DFT results

Within a hybrid's calculation of manganese's light (HSE06 ΔSCF on r2SCAN+U's structure, scaled to measurement), Ca$_3$Zn$_3$Te$_2$O$_{12}$ (space group Ia$\bar{3}$d, no. 230) (ion: Mn2+, site: Ca) is found to have an emission energy E$_{em}$ of Mn²⁺ of 2.04 eV.